Calculated properties

CCo2GeSnY2 (Cm) was studied in r2SCAN, where its net magnetization equals 0.00 μB per atom.
La3ZrSb5 (P63/mcm) was studied in r2SCAN+rVV10, where its Δa/a0 in percent at a ΔV/V0 of 1% equals 0.32 and its relative change in cell parameter c (%) for a relative volume change of 1% equals 0.35.
Within PBEsol, Nb5Mo3 (P4/mmm) (-2.4% uniaxial strain along [001], other dimensions held) is found to have an average DOS within approximately ±0.2 eV of the Fermi level of 0.752 states/eV per atom, a strain energy of 12.05 meV atom⁻¹ and an axial stress under uniaxial loading (tensile positive) of -9.421 GPa.
An O_S center in sarabauite (CaO10S6Sb10) (8f site, fractional coordinates 0.17, 0.07, 0.31) was studied in r2SCAN with HSE06 band edges (remark: further charges may be stable; The perfect crystal gains by a distortion that a defect or a carrier set off in another calculation, so it is probably unstable at 0 K, and these numbers are for the undistorted form), where its (+/0) CTL above the VBM equals 0.29 eV and its (+/0) CTL below the CBM equals 2.21 eV.
ordered In0.5Ga0.5Te0.75S0.25 (Cmcm) was studied in HSE06, where its calculated bandgap energy equals 0.32 eV.
The (110) facet of BaN8Si6 (Imm2) (half a plane of Ba termination above N) was studied in r2SCAN, where its avg. surface energy γs equals 1.87 J m-2, its ESS − EV (filled surface states) equals 0.11 eV, its unoccupied surface-state depth (Ec − Ess) equals 0.58 eV and its mean direction-averaged surface stress (tensile positive) equals -0.8 N/m.
Within r2SCAN, AlLa3NiS7 (P63) (evaluated at temperature T = 600 K) is found to have a wavenumber below which modes carry 50% of the heat in a polycrystal with 100 nm grains of 38 cm⁻¹ and a wavenumber below which modes carry 90% of the heat in a polycrystal with 100 nm grains of 103 cm⁻¹.
Within r2SCAN+rVV10 with HSE06 band edges, a film of SiO2(101) [P41212] on AlAsO4(0001) is found to have a valence band offset of SiO2 with respect to AlAsO4 of 0.90 eV and a conduction band offset of SiO2 with respect to AlAsO4 of 2.23 eV.
Within r2SCAN, Ag2PtY3 (P-3m1) is found to have a K0 of 87 GPa.
Within r2SCAN, B6Gd2Ru (Pbam) is found to have an E_form of -0.66 eV per atom.
Within HSE06, CaCr4MnSe8 (F-43m) (under uniaxial strain of +0.5% in the [111] direction) is found to have a lowest zone-centre optic mode frequency (negative when imaginary) of 83.20 cm⁻¹.
Within r2SCAN+rVV10, AgAlCd2S4 (I-42m) is found to have a density ρ of 4.42 g/cm3, a ΔE vs. competing phases of 0 meV atom⁻¹ and a cohesive energy of the solid of 3.57 eV per atom.
Al5As3Se3 (Pmm2) was studied in PBEsol, with HSE06's band energies, where its hole transport lifetime τtr equals 5 fs, its hole mobility along the highest-mobility axis (full matrix elements) equals 21 cm2/V·s, its thermopower magnitude at a hole density of 10¹⁸ cm⁻³ from the same model equals 530 μV K⁻¹, its HSE06 valence-band density-of-states mass equals 2.37 m_0, its product of the electron mobility and the 3/2 power of the relative DOS effective mass equals 77 cm2/V·s and its p-type weighted mobility μp(md*/m0)^(3/2) equals 31 cm2/V·s.
Within r2SCAN+D4, AsBiSe3 (Pnma) is found to have a modulus of rigidity (G) of 9 GPa and a Young's modulus of 23 GPa.
Within PBEsol, AsTeY2 (R-3m) is found to have a direction-averaged ρλ of 19.56 10⁻¹⁶ Ω m², an in-plane ρλ product of 16.29 10⁻¹⁶ Ω m², a product of resistivity and electron mean free path along the c direction of 32.68 10⁻¹⁶ Ω m², a ν (Hill average) of 0.246, a polycrystalline longitudinal sound velocity of 4.703 km s⁻¹ and a polycrystalline transverse sound velocity of 2.728 km s⁻¹.
Ca2InGaP2 (P4mm) (at 3 GPa) was studied in PBEsol, where its cell volume per atom equals 22.3 Å³/atom.
Within WC, SrEuMg2Bi4 (Cmcm) is found to have a highest spin moment of any atom of 6.744 Bohr magnetons.
Within r2SCAN+U, Fe3O8Sr2Y (P4/mmm) is found to have a modulus of rigidity (G) of 73.5 GPa, a Young's modulus of 189 GPa, a Poisson's ratio ν of 0.29, a density ρ of 5.31 g/cm3, a hydrostatic bulk modulus of 145 GPa and a universal anisotropy index A^U of 0.54.
Within r2SCAN, Co4Y5 (C2/m) is found to have a modulus of rigidity (G) of 19.8 GPa, a Young's modulus of 53.5 GPa, a Poisson's ratio ν of 0.35, a density ρ of 5.73 g/cm3, a hydrostatic bulk modulus of 57.6 GPa and a universal anisotropy index A^U of 3.8.
CuO4Pb2Zn (P4/mmm) was studied in HSE06, where its average DOS within approximately ±0.2 eV of the Fermi level equals 0.079 states/eV per atom.
Within r2SCAN, the 121Sb Mössbauer effect in CeRhSb (Pnma) is found to have a Sb isomer shift relative to InSb of 1.76 mm/s, a signed quadrupole coupling constant (QCC) of Sb of -3.14 mm/s, a Sb-site Vzz of 7.16 ×10²¹ V/m² and a Sb quadrupolar asymmetry parameter ηQ of 0.02.
PdSb3Zr5 (P63/mcm) was studied in r2SCAN, where its modulus of rigidity (G) equals 62 GPa and its Young's modulus equals 159 GPa.
Within r2SCAN, CuAl (Pmmn) is found to have a C_abs/V of a small sphere in water (400–700 nm) of 8.3 μm²/μm³ and a C_abs/V of a small sphere in water (700–1350 nm) of 3.0 μm²/μm³.
In experiments on O2Ti (P42/mnm) at ambient pressure, the volume is 10.38 Å³/atom (diffraction). Within Buckingham (force field), O2Ti (P63/mmc) (under an applied pressure of 4 GPa) is found to have a cell volume per atom of 24.4 Å³/atom.
α-K3NiO2 was studied in HSE06, where its calculated bandgap energy equals 2.69 eV.
Bi vacancy in Bi4SiTe7 (P-3m1) (site 2d at 1/3 2/3 0.15, in the growth that favours it most) was studied in r2SCAN+rVV10 with HSE06 band edges (remark: further charges may be stable; By its imaginary polar vibration the perfect crystal would distort at 0 K, and these numbers are for the undistorted form), where its formation energy at the VBM for charge state -3 equals 1.70 eV.
C12H13N7O3 (P-1) was studied in r2SCAN+rVV10, where its H–N nearest-neighbor distance equals 1.02 Å, its C–H nearest-neighbor distance equals 1.08 Å, its C–O nearest-neighbor distance equals 1.23 Å and its C–N nearest-neighbor distance equals 1.33 Å.
Mg3Nb6O11 (P-3m1) (-0.75% biaxial strain in the (10-10) plane) was studied in HSE06, where its calculated direct band gap equals 1.720 eV, its strain energy equals 1.753 meV atom⁻¹ and its mean in-plane stress σ∥ (positive = tensile) equals -2.909 GPa.
BiNa2O6Ta (R3) was studied in PBEsol, where its cell volume per atom equals 12.5 Å³/atom.
NTi3Zr (Cmcm) was studied in r2SCAN, where its density ρ equals 5.16 g/cm3, its ΔE vs. competing phases equals 103 meV atom⁻¹, its cohesive energy of the solid equals 5.69 eV per atom and its N(EF) equals 0.59 per eV per atom.
Cd3ZnS3Te (Pm) (+0.5% biaxial strain in the (010) plane) was studied in LDA, where its strain energy equals 0.376 meV atom⁻¹ and its mean in-plane stress σ∥ (positive = tensile) equals 0.473 GPa.
Within r2SCAN, LiO6TiZr2 (I4/m) (in the unit cell of LiTiPb2O6) is found to have a net magnetization of 0.10 μB per atom.